Calculated properties

Crystal  Symmetry  System  Functional  Remark  Result  experiment
O1-NiO2  -  -  r²SCAN+U+SOC  The undoped crystal's own electrons and holes change the coefficient by 10 μV/K or more up to 10¹⁸ per cm³ at 900 K, and the second set's often at heavier doping and lower temperature too. Those values hang on the gap, and on giving electrons and holes the same relaxation time. HSE06 gives these bands a gap of 2.48 eV  undoped Seebeck coefficient (a, 900 K) -416 μV/K; undoped Seebeck coefficient (c, 900 K) -365 μV/K  -
BaAlSiH  P3m1, no. 156  -  r²SCAN shifted to the HSE06 gap  -  refractive index at 589 nm (across c) 4.44; refractive index at 589 nm (along c) 3.71  -
Ra3CaTa2O9  P-3m1  -  r²SCAN shifted to the HSE06 gap  -  refractive index at 589 nm (across c) 2.08; refractive index at 589 nm (along c) 2.05  -
SbBO4  I41/amd, no. 141  T = 300 K  DFT-r2SCAN  -  lattice thermal conductivity 24 W/(m K); isotopically pure lattice thermal conductivity 24 W/(m K); lattice thermal conductivity in 100 nm grains 13 W/(m K); lattice thermal diffusivity 8.6 mm²/s; isochoric heat capacity 2.79 MJ/(m³ K); heat capacity weighted anharmonic linewidth percent of frequency 0.98  -
CuAgAl2Br8  C2, no. 5  -  DFT-r2SCAN  doubtful  hole mass (harmonic mean over directions) 4.492 m_e  -
P-3m1 HfS2(0001) on P212121 BaSiO3(001)  -  -  r²SCAN+rVV10 with HSE06 band edges  -  valence offset (film less substrate) -0.13 eV; conduction offset (film less substrate) -4.75 eV  -
Na4ErY3Se8  R-3m, no. 166  -  r²SCAN+rVV10  -  mean electron effective mass 0.56 m_e  -
Cs2PtC2  P-3m1, no. 164  -  DFT-r2SCAN  without LO-TO splitting  highest zone-center phonon frequency 1842 cm-1  highest zone-centre phonon 1835 cm⁻¹ (powder, Raman)
AgAuZnAl  F-43m, no. 216  -  DFT-r2SCAN  -  states at the Fermi level per eV per atom of its element (Ag 4d) 0.032; states at the Fermi level per eV per atom of its element (Au 5d) 0.047; states at the Fermi level per eV per atom of its element (Zn 3d) 0.005; states at the Fermi level per eV per atom of its element (Al 3p) 0.28  -
Ag2Au3Zn7  P2/m  -  DFT-r2SCAN  -  field gradient's asymmetry (Ag) 0.99  -
MoSeS  P-3m1, no. 164  -  r²SCAN+rVV10  -  electrons per atom (filled shells, Mo 4d) 5.2; band centre from the valence band top (filled shells, Mo 4d) -3.45 eV; electrons per atom (filled shells, Se 4p) 4.2; band centre from the valence band top (filled shells, Se 4p) -3.85 eV; electrons per atom (filled shells, S 3p) 4.3; band centre from the valence band top (filled shells, S 3p) -3.87 eV  -
Cu2AgZn8  C2/m, no. 12  -  DFT-r2SCAN  -  states at the Fermi level per eV per atom of its element (Cu 3d) 0.054; states at the Fermi level per eV per atom of its element (Ag 4d) 0.025; states at the Fermi level per eV per atom of its element (Zn 3d) 0.004  -